Calculated properties

crystal, symmetry, system, method, result, experimental value
As3Te4, R-3m, -, LDA, elastic shear modulus 19 GPa; elastic modulus (E) 51 GPa, -
Hf11Mn2Os8Ir3, P-3m1, -, r²SCAN, elastic shear modulus 115 GPa; elastic modulus (E) 296 GPa, -
CaYNi4Si4, Cmmm, -, r²SCAN, elastic shear modulus 70 GPa; elastic modulus (E) 178 GPa, -
NdScGe, I4/mmm, -, r²SCAN, elastic shear modulus 48 GPa; elastic modulus (E) 118 GPa, -
SrAgF4, I41/a, -, r²SCAN, elastic shear modulus 20.4 GPa; elastic modulus (E) 54.4 GPa; Poisson's ratio (μ) 0.33; theoretical density 5.04 g/cm^3; bulk modulus (K) 40.3 GPa; universal anisotropy index A^U 2.4, -
Sm3CuGeS7, P6_3, -, r²SCAN, elastic shear modulus 36.5 GPa; elastic modulus (E) 93.4 GPa; Poisson's ratio (μ) 0.28; theoretical density 5.28 g/cm^3; bulk modulus (K) 70.3 GPa; universal anisotropy index A^U 0.35, "density = 5.3768 g/cm³ (hexagonal, calculated from X-ray cell)"
Sc3TiIn4, P4/mmm, -, r²SCAN, elastic shear modulus 50.0 GPa; elastic modulus (E) 123 GPa; Poisson's ratio (μ) 0.23; theoretical density 6.21 g/cm^3; bulk modulus (K) 77.2 GPa; universal anisotropy index A^U 0.25, -
Cu2NiTeO6, Ibca, -, r²SCAN+U, elastic shear modulus 64 GPa; elastic modulus (E) 171 GPa, -
MnS, P6_3/mmc, -, r²SCAN+rVV10, elastic shear modulus 43 GPa; elastic modulus (E) 110 GPa, -
Zr3Co2Zn, P4/mmm, -, r²SCAN, elastic shear modulus 60.6 GPa; elastic modulus (E) 157 GPa; Poisson's ratio (μ) 0.29; theoretical density 7.37 g/cm^3; bulk modulus (K) 126 GPa; universal anisotropy index A^U 0.09, -
V6CrAl, Pm-3, -, r²SCAN, elastic shear modulus 78.9 GPa; elastic modulus (E) 204 GPa; Poisson's ratio (μ) 0.30; theoretical density 5.98 g/cm^3; bulk modulus (K) 166 GPa; universal anisotropy index A^U 0.08, -
CsRbBa2Hf2Ta2O12, Amm2, -, r²SCAN, elastic shear modulus 51 GPa; elastic modulus (E) 131 GPa, -
V5GeSi2, I4/mcm, -, r²SCAN, elastic shear modulus 127 GPa; elastic modulus (E) 313 GPa, -
Mg3RhCu2In3, P-62m, -, r²SCAN, elastic shear modulus 31.5 GPa; elastic modulus (E) 83.1 GPa; Poisson's ratio (μ) 0.32; theoretical density 6.67 g/cm^3; bulk modulus (K) 74.6 GPa; universal anisotropy index A^U 0.33, -
Na3Mg2Sn, I4_1/amd, no spin, r²SCAN, elastic shear modulus 17.4 GPa; elastic modulus (E) 42.5 GPa, -
CaPdCu2Ga4, R-3m, -, r²SCAN, elastic shear modulus 35.8 GPa; elastic modulus (E) 93.3 GPa; Poisson's ratio (μ) 0.30; theoretical density 6.70 g/cm^3; bulk modulus (K) 77.0 GPa; universal anisotropy index A^U 2.0, -
Ba2Ag5Ga5, Amm2, -, r²SCAN, elastic shear modulus 25.8 GPa; elastic modulus (E) 67.3 GPa; Poisson's ratio (μ) 0.30; theoretical density 7.30 g/cm^3; bulk modulus (K) 57.1 GPa; universal anisotropy index A^U 0.14, -
Y4IrAg3, R-3m, -, r²SCAN, elastic shear modulus 30.7 GPa; elastic modulus (E) 82.2 GPa; Poisson's ratio (μ) 0.34; theoretical density 7.96 g/cm^3; bulk modulus (K) 84.3 GPa; universal anisotropy index A^U 0.07, -
BiP3O9, P21/c, -, r²SCAN, elastic shear modulus 25.8 GPa; elastic modulus (E) 67.8 GPa; Poisson's ratio (μ) 0.32; theoretical density 4.31 g/cm^3; bulk modulus (K) 60.5 GPa; universal anisotropy index A^U 2.6, -
La4IrPt3, Pmm2, -, r²SCAN, elastic shear modulus 23.1 GPa; elastic modulus (E) 64.0 GPa; Poisson's ratio (μ) 0.38; theoretical density 11.1 g/cm^3; bulk modulus (K) 91.2 GPa; universal anisotropy index A^U 0.88, -
Ru5Rh4, R-3m, -, r²SCAN+rVV10, elastic shear modulus 187 GPa; elastic modulus (E) 469 GPa, -
LaN2, C2/c, -, r²SCAN+rVV10, elastic shear modulus 47 GPa; elastic modulus (E) 124 GPa, -
ZnCrRhO4, Imma, -, r²SCAN+U, elastic shear modulus 67.2 GPa; elastic modulus (E) 181 GPa; Poisson's ratio (μ) 0.35; theoretical density 6.33 g/cm^3; bulk modulus (K) 200 GPa; universal anisotropy index A^U 0.12, -
MnFeSc2O6, Ibca, -, r²SCAN+U, elastic shear modulus 77 GPa; elastic modulus (E) 201 GPa, -
La2AgAu4Al3, P-4m2, -, r²SCAN, elastic shear modulus 20.3 GPa; elastic modulus (E) 56.9 GPa; Poisson's ratio (μ) 0.40; theoretical density 9.77 g/cm^3; bulk modulus (K) 97.5 GPa; universal anisotropy index A^U 0.40, -
scheelite-type ScVO4, -, -, r²SCAN, elastic shear modulus 52.7 GPa; elastic modulus (E) 144 GPa; Poisson's ratio (μ) 0.36; theoretical density 4.25 g/cm^3; bulk modulus (K) 172 GPa; universal anisotropy index A^U 1.6, "ScVO4 (I41/amd): density = 3600 kg/m³; ScVO4 (zircon, I41/amd): bulk modulus = 178 GPa (300 K, high-pressure powder XRD)"
Ni2VS3, P2_1/m, -, r²SCAN+rVV10, elastic shear modulus 26.4 GPa; elastic modulus (E) 65.9 GPa; Poisson's ratio (μ) 0.25; theoretical density 4.55 g/cm^3; bulk modulus (K) 35.2 GPa; universal anisotropy index A^U 5.5, -
ZnTiMo(PO4)3, R3c, -, r²SCAN+U, elastic shear modulus 43.3 GPa; elastic modulus (E) 117 GPa; Poisson's ratio (μ) 0.36; theoretical density 3.64 g/cm^3; bulk modulus (K) 135 GPa; universal anisotropy index A^U 0.12, -
Ni3ZnGa2, P4/mmm, -, r²SCAN, elastic shear modulus 45.1 GPa; elastic modulus (E) 125 GPa; Poisson's ratio (μ) 0.38; theoretical density 8.93 g/cm^3; bulk modulus (K) 174 GPa; universal anisotropy index A^U 11, -
Hf4GaC2, Cmcm, -, r²SCAN, elastic shear modulus 118 GPa; elastic modulus (E) 288 GPa; Poisson's ratio (μ) 0.23; theoretical density 12.2 g/cm^3; bulk modulus (K) 175 GPa; universal anisotropy index A^U 0.25, -
CuNiSbS3, P212121, -, r²SCAN, elastic shear modulus 26.6 GPa; elastic modulus (E) 68.9 GPa; Poisson's ratio (μ) 0.29; theoretical density 5.02 g/cm^3; bulk modulus (K) 53.9 GPa; universal anisotropy index A^U 0.44, "density = 4.966 g/cm³ (lapieite, calculated from X-ray cell)"
K2Cu3Ge5O14, P-1, -, r²SCAN, elastic shear modulus 33.5 GPa; elastic modulus (E) 84.8 GPa; Poisson's ratio (μ) 0.26; theoretical density 4.36 g/cm^3; bulk modulus (K) 54.3 GPa; universal anisotropy index A^U 1.5, -